Within r2SCAN+U, MnIn(BF4)2 in P-3m1 is found to have a field gradient Vzz (Mn) of -2.25 ×10²¹ V/m², a field gradient's asymmetry (Mn) of 0.00, a quadrupole coupling size (Mn) of 17.9 MHz, a highest NQR line (Mn) of 5.38 MHz, a field gradient Vzz (In) of -43.7 ×10²¹ V/m² and a field gradient's asymmetry (In) of 0.00.
Within HSE06 + spin-orbit coupling, Ba₂MgAsP in Cmc2₁, no. 36 is found to have a undoped Seebeck coefficient with scattering by density of states (900 K) of -740 μV/K.
Within r2SCAN+U, Sr₂NiTeO₆ in P2₁/c, no. 14 is found to have a vibrational free energy (50 K) of 60 meV/atom, a vibrational free energy (100 K) of 58 meV/atom, a vibrational free energy (200 K) of 47 meV/atom, a vibrational free energy (298 K) of 28 meV/atom, a vibrational free energy (600 K) of -66 meV/atom and a vibrational free energy (1000 K) of -248 meV/atom.
YB12 in Fm-3m was studied in SevenNet-0 (machine-learned potential), where its volume equals 8.1 Å³ per atom. Measurements on it find a volume of 8.11 Å³/atom (diffraction).
C₈H₂₆Br₆O₄S₄Te in P1̄, no. 2 was studied in r2SCAN+rVV10, where its nearest neighbours (H–O) equals 1.07 Å, its nearest neighbours (C–H) equals 1.09 Å, its nearest neighbours (O–S) equals 1.53 Å and its nearest neighbours (Te–Br) equals 2.70 Å.
Within r2SCAN+rVV10, K2SnSb2Se6 in P-3 is found to have an electron density of states mass of 0.50 m_e, an effective density of conduction states at 300 K of 8.8e+18 per cm³, a distance to the next conduction band of 1.43 eV, a hole mass of 1.1 m_e, a hole density of states mass of 4.5 m_e and an effective density of valence states at 300 K of 2.4e+20 per cm³.
The (110) facet of gadolinium lutetium oxide GdLu₃O₆ in Ia3̄, no. 206 was studied in r²SCAN, where its surface energy equals 1.41 J/m².
P6/mmm YCu5(0001) on Fm-3m AcH2(111) was studied in r2SCAN+rVV10, where its work of separation equals 2.00 J/m², its shortest distance across equals 1.72 Å and its contact potential equals 2.33 eV.
Within r2SCAN shifted to the HSE06 gap, the copper indium hafnium sulfide CuInHfS₄ in Imma, no. 74 is found to have a refractive index at 589 nm (along a) of 3.24, a refractive index at 589 nm (along b) of 3.51 and a refractive index at 589 nm (along c) of 3.19.
Within r²SCAN, TlInGeF₆ in P3m1, no. 156 is found to have a field gradient Vzz (Tl) of 2.91 ×10²¹ V/m², a field gradient's asymmetry (Tl) of 0.00, a field gradient Vzz (In) of 0.80 ×10²¹ V/m², a field gradient's asymmetry (In) of 0.00, a quadrupole coupling size (In) of 14.9 MHz and a highest NQR line (In) of 2.49 MHz.
The (011̄2) facet of beryllium aluminum nitride Be₃AlN₃ in R3m, no. 160 was studied in r²SCAN, where its surface energy equals 2.13 J/m².
Within r²SCAN, the lanthanum yttrium oxide La₅YO₉ in P3m1, no. 156 is found to have a lattice constant a of 3.893 Å, a lattice constant c of 18.23 Å, a density of 6.434 g/cm³ and a mean distance to the nearest neighbour of 2.395 Å.
Within r2SCAN+rVV10, Sr₄BeSb₂Te₂ in Pccm, no. 49 is found to have a density of 4.80 g/cm³, an energy above competing phases of 19 meV/atom and a cohesive energy of 3.88 eV/atom.
Y₂Ag₂Se₃S in Cm, no. 8 was studied in r²SCAN (remark: without LO-TO splitting), where its highest zone-center phonon equals 267 cm⁻¹.
Within r²SCAN, tetragonal perovskite SrRuO₃ in I4/mcm, no. 140 is found to have a lowest optical phonon at the zone centre (negative if imaginary) of -86.86 cm⁻¹.
Within r2SCAN+rVV10, CrHfTe4 in P2/m is found to have a resistivity times mean free path along worst axis of 46.6 ×10⁻¹⁶ Ω m² and a spin polarisation of current of 5 %.
Zr3Ge in P42/n was studied in r²SCAN (remark: without LO-TO splitting), where its highest zone-center phonon equals 244 cm⁻¹.
In₂AlGaP₂Sb₂ in Cm, no. 8 (-1.6% isotropic strain within the (010) plane) was studied in PET-MAD-S 1.6 (machine-learned potential), where its volume equals 26.5 Å³ per atom.
the strontium iridium copper nitride Sr₂IrCuN in P4/mmm, no. 123 was studied in r²SCAN, where its unscreened plasma energy of free electrons equals 4.68 eV, its least unscreened plasma energy over polarisations equals 3.20 eV, its lowest plasmon equals 11.55 eV, its plasmonic quality −ε1/ε2 at 633 nm equals 0.39, its sunlight absorbed by an opaque piece equals 47 % and its daylight through a 10 nm film equals 39 %.
A random substitutional alloy of Rh₀.₅Co₁.₅MnAl in Fm3̄m, no. 225 was studied in r²SCAN, where its volume equals 12.0 Å³ per atom.
Within r2SCAN + spin-orbit coupling, Co₅Si₂B in I4/mcm, no. 140 is found to have a spin magnetisation of 0.76 T.
Na₂NbO₂(AsO₄) in C2/c, no. 15 was studied in r²SCAN, where its electron effective mass equals 2.60 electron masses.
The (001) facet of theta-CuGa₂ in P4/mmm, no. 123 (Ga-terminated, with Cu beneath) was studied in r²SCAN, where its tensile surface stress averaged over directions equals 2.2 N/m.
Gd3Mg2Au3In in Amm2 was studied in r²SCAN, where its mean Bader basin volume (Gd) equals 19.3 Å³, its mean Bader basin volume (Mg) equals 7.6 Å³, its mean Bader basin volume (Au) equals 36.5 Å³ and its mean Bader basin volume (In) equals 25.4 Å³.
Within r²SCAN, the Ca-Au-Ga compound Ca₂AuGa in Amm2, no. 38 is found to have a reflectance (450 nm) of 43 %, a reflectance (550 nm) of 58 %, a reflectance (633 nm) of 62 % and a reflectance (650 nm) of 64 %.
Within r²SCAN, Zn_Cu in stannite Cu₂HgSnTe₄ (substitution level 1/8) is found to have a lattice constant a of 6.288 Å, a lattice constant c of 12.43 Å, a mean distance from the doped site to its 4 nearest neighbours of 2.672 Å and a change in volume per atom of 1.467 %.
Within r²SCAN, the Sr-Sc-In compound SrSc₂In₂ in P4/mbm, no. 127 is found to have a site moments (Sc) of 0.29 μB.
Within r2SCAN+rVV10, Sr2ZnBi2 in Pbcm is found to have an elastic constant (C11) of 63.5 GPa, an elastic constant (C12) of 20.5 GPa, an elastic constant (C13) of 17.5 GPa, an elastic constant (C22) of 73.8 GPa, an elastic constant (C23) of 21.0 GPa and an elastic constant (C33) of 57.6 GPa.
MnGaBrCl₄ in C2/m, no. 12 was studied in r2SCAN+U+rVV10, where its field gradient Vzz (Mn) equals -3.45 ×10²¹ V/m², its field gradient's asymmetry (Mn) equals 0.85, its quadrupole coupling size (Mn) equals 27.6 MHz, its highest NQR line (Mn) equals 7.47 MHz, its field gradient Vzz (Ga) equals -5.40 ×10²¹ V/m² and its field gradient's asymmetry (Ga) equals 0.32.
Within r²SCAN, La₄S₂TeSeH₄ in C2/m, no. 12 (+2.4% biaxial strain parallel to (001), zero out-of-plane strain) is found to have an energy relative to the unstrained cell of 12.20 meV/atom and a mean in-plane stress, positive in tension of 3.885 GPa.
Within r2SCAN+U, CsV₃O(PO₄)(P₂O₇)₂ in Cm, no. 8 is found to have an electron mass (at 5° from c) of 4.3 m_e, an electron mass (along b) of 6.3 m_e and an electron mass (at 5° from the normal to the bc plane) of 11 m_e.
Ba₆IrP₂I₃ in C2/m, no. 12 was studied in r2SCAN+rVV10, where its energy above hull equals 0.0 meV/atom, its cohesive energy equals 4.17 eV/atom, its density equals 5.23 g/cm³ and its formation energy with spin-orbit coupling equals -1.445 eV/atom.